Computed values

r²SCAN+rVV10 predicts that Sr2MgP2 [Pnma] has a V/N of 26.9 Å3/atom. r²SCAN gives cubic Mg2PtCd [Fm-3m] a V/N of 17.5 Å3/atom. GGA-PBEsol gives Au [Fm-3m] (at 12 GPa) a V/N of 16.1 Å3/atom. Experiment gives Au (Fm-3m) at ambient pressure a volume of 16.88 Å³/atom (293 K, diffraction). r²SCAN+rVV10 gives monoclinic Bi2O3 [C2/c] a V/N of 16.4 Å3/atom. As measured, Bi2O3 (P-421c) has a volume of 16.91 Å³/atom (diffraction). GGA-PBEsol gives cubic Rb2Se a V/N of 41.8 Å3/atom. In experiments on it, the volume is 42.97 Å³/atom (diffraction). r²SCAN gives cubic Ba [Im-3m] (uniaxial [111] strain of +1.2%) a V/N of 65.9 Å3/atom. When unstrained Ba (Im-3m) is measured, the volume is 62.50 Å³/atom (5 K, diffraction). r²SCAN+rVV10 predicts that monoclinic Hg3ZrTe2Br6 [C2/m] (spin-restricted) has a V/N of 32.3 Å3/atom. PET-MAD-S 1.6 (machine-learned potential) predicts that Zr2N2S [P63/mmc] has a V/N of 14.6 Å3/atom. As measured, it has a volume of 14.47 Å³/atom (diffraction). r²SCAN predicts that tetragonal InAl2NAs2 [I-4m2] ((001) biaxial strain, ε = -1%) has a V/N of 19.0 Å3/atom. Stillinger-Weber (force field) predicts that zinc-blende CdSe (under an applied pressure of 2 GPa) has a V/N of 26.7 Å3/atom. When CdSe (P63mc) at ambient pressure is measured, the volume is 28.05 Å³/atom (diffraction). PET-OMAD-S (machine-learned potential) gives D022 TaAl3 ((110) biaxial strain, ε = -3.6%) a V/N of 14.7 Å3/atom. When unstrained TaAl3 (I4/mmm) is measured, the volume is 15.75 Å³/atom (293 K, diffraction). r²SCAN predicts that orthorhombic NaSr2SbO [Pmma] has a V/N of 25.0 Å3/atom. r²SCAN+rVV10 predicts that tetragonal SrPt2Si2 [P4/nmm] has a V/N of 18.1 Å3/atom. GGA-PBE gives brunogeierite (Fe2GeO4) a V/N of 10.8 Å3/atom. As measured, it has a volume of 10.63 Å³/atom (diffraction). GFN1-xTB (tight binding) predicts that trigonal WSi3C4 [P3m1] has a V/N of 11.9 Å3/atom. r²SCAN+rVV10 gives tetragonal Cs2TcBr4Cl [P4/mmm] a V/N of 36.0 Å3/atom. r²SCAN+U predicts that tetragonal Mn3CrO4 [P-42m] has a V/N of 12.6 Å3/atom. r²SCAN gives hexagonal LiScTl [P6_3/mmc] a V/N of 20.6 Å3/atom. GGA-PBEsol gives VWCO [R3m] a V/N of 10.2 Å3/atom. r²SCAN+rVV10 gives monoclinic SrSiN2 [P2_1/c] a V/N of 13.6 Å3/atom. As measured, it has a volume of 13.71 Å³/atom (150 K, diffraction). PET-OMAD-S (machine-learned potential) predicts that CaMgS2 [P4/mmm] has a V/N of 20.1 Å3/atom. GGA-PBE predicts that antifluorite Li2Te (uniaxial [111] strain of +1.2%) has a V/N of 23.3 Å3/atom. In the lab, unstrained Li2Te (Fm-3m) shows a volume of 22.93 Å³/atom (diffraction). r²SCAN gives skutterudite NdOs4Sb12 a V/N of 24.1 Å3/atom. r²SCAN gives tetragonal CaMg2Ag4 [I4/mmm] a V/N of 20.3 Å3/atom.